C12, by material and method

Ag2(NH3)4SO4 (P-421c): calculated: r²SCAN+rVV10 22.3 GPa; r²SCAN+rVV10 and r²SCAN 22.4 GPa | expt.: 18.96 GPa (single crystal, 293 K)
fcc Fe (Fm-3m): calculated: PBE+rVV10L 151.1 GPa; PET-OMat-S (machine-learned potential) 79.46 GPa | expt.: 122 GPa (γ (fcc), single crystal, 1428 K, adiabatic, approximate)
Ca3Cr2Si3O12 (Ia-3d): calculated: optB86b-vdW 84.7 GPa; LDA 96.7 GPa; rVV10 82.7 GPa; HSE 85 GPa; PBE0 85.3 GPa; r²SCAN 87 GPa; GGA-PBE 77.7 GPa; GGA-PBEsol 86.2 GPa | expt.: 91 GPa (uvarovite, garnet, single crystal, 298 K)
hcp Co (P63/mmc): calculated: PBE+D3 185 GPa; revPBE 160 GPa; GGA-PBEsol 189.6 GPa; r²SCAN 218.3 GPa; OFR2 205 GPa; GGA-PBE 170.6 GPa; r²SCAN0 75.1 GPa; LDA 210.1 GPa | expt.: 165 GPa (hcp, single crystal, 298 K, adiabatic); 159 GPa (hexagonal, single crystal, 298 K); 166.1 GPa (hcp); 166.2 GPa (hcp, single crystal, 73 K)
EuF2 (Fm-3m): calculated: GGA-PBE 43.1 GPa; HSE06+D3 50.4 GPa; HSE 45 GPa; r²SCAN 53.5 GPa; LDA 67.7 GPa; vdW-DF3-opt2 52.8 GPa; BLYP 40.8 GPa; PBE0 45.5 GPa | expt.: 43.4 GPa (fluorite, single crystal, 300 K, ultrasonic); 50.1 GPa (fluorite, single crystal, 77 K, ultrasonic)
EuO (Fm-3m): calculated: HSE 45.7 GPa; GGA-PBEsol 49 GPa; optB86b-vdW 47.4 GPa; PBE0 46.7 GPa; r²SCAN 48.9 GPa; r²SCAN+D4 48.9 GPa; vdW-DF2 45.6 GPa; rev-vdW-DF2 46.9 GPa | expt.: 42.5 GPa (78 K)
rock-salt MnO: calculated: r²SCAN+U 124 GPa | expt.: 120 GPa (rocksalt, 298 K)
hexagonal BN: calculated: rev-vdW-DF2 200.4 GPa; GFN1-xTB (tight binding) 240 GPa; LDA 206.9 GPa; r²SCAN+rVV10 203 GPa | expt.: 169 GPa (single crystal, 300 K); 130 GPa (hexagonal, highly oriented pyrolytic)
cubic K2PtBr6: calculated: r²SCAN+rVV10 15.6 GPa | expt.: 12 GPa (Brillouin scattering / ultrasonics)
BGO (Bi4Ge3O12): calculated: vdW-DF2 23.2 GPa; GGA-PBEsol 25.4 GPa; HSE 20 GPa; GGA-PBE 18.8 GPa; optB88-vdW 27.2 GPa; r²SCAN 25.9 GPa; LDA 31.8 GPa; PBE0 19.6 GPa | expt.: 27 GPa (single crystal, 298 K)
alpha-cristobalite SiO2 (P41212): calculated: LDA 4.71 GPa; HSE 3.09 GPa; GGA-PBE 1.67 GPa; rigid-ion Morse (force field) 8.7 GPa; PET-OMat-S+D3(BJ) (machine-learned potential) 22.16 GPa; RPBE 7.43 GPa; GGA-PBEsol 3.13 GPa; r²SCAN 4.62 GPa | expt.: 3.8 GPa (single crystal, Brillouin scattering)
face-centered cubic Rh: calculated: revTPSS 210.9 GPa; HSE06+D3 230 GPa; PET-MAD-S 1.6 (machine-learned potential) 163.3 GPa; PBE0 202 GPa; r²SCAN 200 GPa; GGA-PBEsol 209 GPa; LDA 228 GPa; HSE 205 GPa | expt.: 194 GPa (fcc, 300 K)
gamma-CuBr: calculated: PBE0 37.5 GPa; GGA-PBEsol 50.1 GPa; vdW-DF-cx 47.8 GPa; r²SCAN 45.5 GPa; rSCAN 45.2 GPa; BLYP 30 GPa; GGA-PBE 38.5 GPa; rVV10 42.9 GPa | expt.: 34.9 GPa
rock-salt CaO (Fm-3m): calculated: BEEF-vdW 54.6 GPa; HSE 61.4 GPa; PBE0 61.4 GPa; GGA-PBEsol 58.81 GPa; LDA 63.07 GPa; GGA-PBE 57.5 GPa; r²SCAN 58.4 GPa; B3LYP 61.4 GPa | expt.: 60 GPa; 58.1 GPa (Brillouin scattering)
powellite (CaMoO4): calculated: GGA-PBE 51.9 GPa; LDA 81.2 GPa; r²SCAN 66.06 GPa; PBE0 57.4 GPa; HSE 56.1 GPa; SCAN 66.3 GPa; PET-MAD-S 1.6 (machine-learned potential) 67.2 GPa; GGA-PBEsol 65.41 GPa | expt.: 66.4 GPa (single crystal); 65 GPa (powellite, single crystal, 298 K); 64.8 GPa (single crystal, 293 K); 66 GPa (tetragonal 4/m, single crystal)
wurtzite ZnS (P63mc): calculated: MACE-MPA-0 (machine-learned potential) 54.41 GPa; r²SCAN 58.8 GPa; WC 52.43 GPa; GGA-PBE 51.2 GPa; PBE0 56.4 GPa; GGA-PBEsol 60.1 GPa; LDA 65.82 GPa; PET-MAD-S 1.6 (machine-learned potential) 56.35 GPa | expt.: 59 GPa (single crystal, ultrasonic); 60 GPa (wurtzite (2H), single crystal, 298 K); 66.3 GPa